r2SCAN+U gives serrabrancaite (MnPO$_{4}$·H$_{2}$O) a zz component of the Mn electric-field-gradient tensor in its principal axis system of -1.62 ×10²¹ V/m², a η$_{Q}$(Mn) of 0.19, an abs(C$_{Q}$) for Mn of 12.9 MHz, a highest Mn NQR frequency of 3.84 MHz, a zz component of the H electric-field-gradient tensor in its principal axis system of 3.16 ×10²¹ V/m² and a η$_{Q}$(H) of 0.07.
r2SCAN meta-GGA gives SnZrSi$_{6}$C$_{4}$Ge$_{4}$ (space group Amm2, No. 38) a calculated density of 4.593 g cm⁻³, a mean nearest-neighbor separation of 2.069 Å, an a of 6.354 Å, a b-axis length of 7.624 Å, a unit-cell edge length c of 10.70 Å and a Zr-site bond length averaged over the 4 nearest neighbours of 2.491 Å.
r2SCAN meta-GGA gives ScPSe (space group P4/nmm, No. 129) an unscreened free-electron (Drude) plasma energy of 4.44 eV, a smallest eigenvalue of the unscreened plasma frequency tensor of 1.11 eV, a lowest plasmon energy ħω_pl of 1.36 eV, a width of the transparent region above the plasmon frequency of 0.00 eV, a solar energy absorption of an opaque layer of 48 % and a fraction of daylight transmitted by a 10-nm-thick film of 38 %.
r2SCAN meta-GGA gives Ir$_{2}$Mg$_{2}$Sr (space group I4/mmm, No. 139) an abs(C$_{Q}$) for Mg of 3.60 MHz and a highest Mg NQR frequency of 1.08 MHz.
HSE06 hybrid DFT predicts that Pd$_{25}$Nb$_{9}$Ge$_{2}$ (space group Immm, No. 71) (middle pair) (remark: doubtful: it includes the strain energy of another functional's geometry) has an E$_{int}$ of the pair (< 0 for attraction) of 0.062 eV.
r2SCAN meta-GGA gives NdRuSn$_3$ intermetallic (space group Pm$\bar{3}$n, no. 223) an E$_{form}$ of -0.51 eV per atom.
r2SCAN meta-GGA gives Li2TiSiO5 (space group Pnma) (temperature: 300) a largest eigenvalue of κ$_{lat}$ (r2SCAN, phonon BTE, T = 300 K) of 4.71 W m⁻¹ K⁻¹, a directionally averaged lattice thermal conductivity κ$_{l}$ at 300 K for a monoisotopic composition (Peierls–Boltzmann equation, r2SCAN) of 3.84 W m⁻¹ K⁻¹, a four-phonon scattering rate of heat-carrying phonons normalized to their total rate at 300 K (Boltzmann equation, r2SCAN functional) of 13.4 %, a phonon mean-free-path at a normalised accumulated thermal conductivity of 0.5 at 300 K (Peierls–Boltzmann equation, r²SCAN) of 24.5 nm, a κ$_{lat}$ along the a axis at 300 K from the phonon Boltzmann equation in r2SCAN of 2.93 W m⁻¹ K⁻¹ and a b-axis κ$_{l}$ at T = 300 K obtained by solving the BTE with the r²SCAN functional of 4.71 W m⁻¹ K⁻¹.
r2SCAN meta-GGA gives Sn$_{2}$Pd$_{2}$ZrSc (space group R3m, No. 160) a total DOS at the Fermi energy calculated with SOC of 0.47 per eV per atom.
r2SCAN meta-GGA predicts that a (101)-oriented NaCoGa$_6$ surface (space group P4/mmm, tetragonal) (NSP calculation) has an E$_{vac}$ − E$_{F}$ of 3.61 eV.
r2SCAN meta-GGA gives Pd3Te2 (space group R32) a T$_{c}$ using a Morel–Anderson pseudopotential μ* of 0.10 of 0.00 K and a T$_{c}$ using a Morel–Anderson pseudopotential μ* of 0.16 of 0.00 K.
r2SCAN meta-GGA predicts that the (Si$_{Ga}$ + Sn$_{Ga}$) complex in monoclinic gallium(III) oxide (remark: at or just beyond a band edge in HSE06) has a (+2/0) thermodynamic transition level above the valence band edge of 3.60 eV.
r2SCAN meta-GGA gives Cs$_{3}$PuO$_{4}$(OH)$_{2}$·3H$_{2}$O (space group C2/c, No. 15) a ΔE$_{hull}$ of 0.0 meV per atom, an atomization energy per atom of 3.97 eV per atom, a calculated density of 4.58 g cm⁻³ and a ΔE$_{f}$ with SOC of -1.629 eV per atom.
r2SCAN meta-GGA gives InZnHf$_{6}$ (space group P4/mmm, No. 123) a bulk modulus B of 110 GPa.
r2SCAN meta-GGA gives GaZn$_{2}$PdLa (space group Imm2, No. 44) an abs(C$_{Q}$) for Pd of 174 MHz, a highest Pd NQR frequency of 50.9 MHz, a zz component of the Ga electric-field-gradient tensor in its principal axis system of 1.07 ×10²¹ V/m², a η$_{Q}$(Ga) of 0.32, an abs(C$_{Q}$) for Ga of 4.41 MHz and a highest Ga NQR frequency of 2.24 MHz.
r2SCAN+rVV10 gives amorphous zirconium tellurium oxide (Zr$_{0.39}$Te$_{0.61}$O$_{2}$) (remark: a learned potential made the glass) a mass density (ρ) of 5.246 g cm⁻³, an elastic modulus (E) of 55.506 GPa, an average cation coordination number of 4.855, a bond length (mean) of 2.040 Å and a formation energy relative to the pure elements of -2.082 eV per atom.
HSE06 hybrid DFT predicts that CaIrO3-type magnesium metasilicate (+3.38% shear strain between [010] and [100]) has a computed minimum direct band gap of 7.088 eV, a strain energy per atom of 2.086 meV per atom and a shearing stress (τ) of 2.428 GPa. In experiments on unstrained MgSiO3 (enstatite, Pbca), the band gap is 8.8 eV (300 K, normal-incidence specular reflectance).
HSE06, with r2SCAN's spin-orbit correction predicts that Ca$_{5}$SrO$_{6}$ (space group C2/m, No. 12) has a computed photodiode E$_{g}$ of 5.18 eV.
r2SCAN+D3(BJ)-ATM predicts that SnZn$_{2}$Se$_{4}$ (space group I$\bar{4}$, No. 82) has a computed minimum direct band gap of 1.261 eV.
r2SCAN meta-GGA gives ZnIr$_{3}$Ca$_{2}$Si$_{4}$ (space group P$\bar{4}$m2, No. 115) a resistivity–mean free path product along the worst axis of 27.5 ×10⁻¹⁶ Ω m².
MACE-MPA-0 (machine-learned potential) predicts that a neutral Ba vacancy in BaCu (space group R-3m) (28-atom cell, Ba-rich) has an E$_{f}$ of 1.42 eV.
r2SCAN+rVV10 gives SrBaNI (space group R$\bar{3}$m, No. 166) a per-atom electron population of the occupied Ba(5p) states of 5.9, a mean energy of the filled barium 5p states measured from the valence band edge of -12.44 eV, a per-atom electron population of the occupied N(2p) states of 4.8, a mean energy of the filled nitrogen 2p states measured from the valence band edge of -0.40 eV, a per-atom electron population of the occupied I(5p) states of 5.7 and a mean energy of the filled iodine 5p states measured from the valence band edge of -3.31 eV.
r2SCAN meta-GGA predicts that a (112) slab of SnRu$_{2}$Y$_{2}$ (space group Immm, No. 71) has an adsorption energy of the undissociated CH$_{4}$ molecule with the r²SCAN meta-GGA of -0.22 eV.
PET-OMat-S (machine-learned potential) gives Cu$_{2}$AuMg$_{3}$ (space group P$\bar{3}$m1, No. 164) an E$_{form}$ of -0.27 eV per atom.
r2SCAN meta-GGA gives the (10-10) surface of ReBe2 (space group P63/mmc) (ending in 2 Be over 2 Be and Re2Be and, on the other side, ending in 2 Be over Re2Be) an average surface formation energy of 3.17 J/m² and an average isotropic surface stress (positive = tensile) of 2.6 N/m.
r2SCAN meta-GGA gives the 119Sn Mössbauer spectrum of Sr2Pd2Sn (space group Fdd2) an isomer shift at Sn nuclei (CaSnO$_{3}$ or SnO$_{2}$ standard) of 1.67 mm/s, a quadrupole splitting ΔE$_{Q}$ of Sn of 0.33 mm/s, a zz component of the Sn electric-field-gradient tensor in its principal axis system of -3.70 ×10²¹ V/m² and a η$_{Q}$(Sn) of 0.73.
r2SCAN meta-GGA predicts that Sc$_{4}$Ca$_{2}$P$_{3}$O$_{2}$ (space group I4/mmm, No. 139) has a ratio of absorption cross-section to particle volume for a small sphere suspended in water at wavelengths of 400 to 700 nm of 11 μm²/μm³ and a ratio of absorption cross-section to particle volume for a small sphere suspended in water at wavelengths of 700 to 1350 nm of 12 μm²/μm³.
r2SCAN meta-GGA predicts that Ga$_{3}$Zn$_{4}$AuCa$_{2}$ (space group P$\bar{4}$m2, No. 115) has a total DOS at the Fermi energy calculated with SOC of 0.39 per eV per atom.
r2SCAN meta-GGA gives Sn$_{2}$Ga$_{2}$Mg (space group P4/mbm, No. 127) a total DOS at the Fermi energy calculated with SOC of 0.39 per eV per atom.
r2SCAN meta-GGA gives Ni$_{2}$TiHf$_{2}$ (space group Immm, No. 71) a PDOS(E$_{F}$) of hafnium 5d orbitals per eV per atom of Hf of 1.12, a PDOS(E$_{F}$) of titanium 3d orbitals per eV per atom of Ti of 0.96 and a PDOS(E$_{F}$) of nickel 3d orbitals per eV per atom of Ni of 0.39.
r2SCAN meta-GGA gives La2Y2Pt3 (space group I213) a ratio of absorption cross-section to particle volume for a small sphere suspended in water at wavelengths of 400 to 700 nm of 23 μm²/μm³ and a ratio of absorption cross-section to particle volume for a small sphere suspended in water at wavelengths of 700 to 1350 nm of 4.8 μm²/μm³.
HSE06+D3 gives N (nitrogen) (space group Immm, No. 71) (at 3 GPa) a computed E$_{gap}$ of 8.82 eV. When N2 (Pa-3) is measured, the optical gap is 8.5 eV (film, 6 K, VUV absorption).
WC predicts that HgBr3 (space group C2) (remark: doubtful: it relaxed to a cell whose proportions differ from the given one's by over 8%) has a softest optical mode frequency at q = 0 (negative if unstable) of 17.78 cm^-1.